compound; symmetry; case; observed; method; PBEsol equilibrium volume [Å^3/atom]; E_f (PBEsol) [eV atom⁻¹]
stumpflite (PtSb); -; compare: mixture; volume = 20.10 Å³/atom (diffraction), formation enthalpy = -105 kJ/mol (298.15 K, direct synthesis calorimetry); DFT-PBEsol; 20.60; -0.412
cubic LaPt4Cd; No. 216; compare: mixture; -; DFT-PBEsol; 18.37; -0.804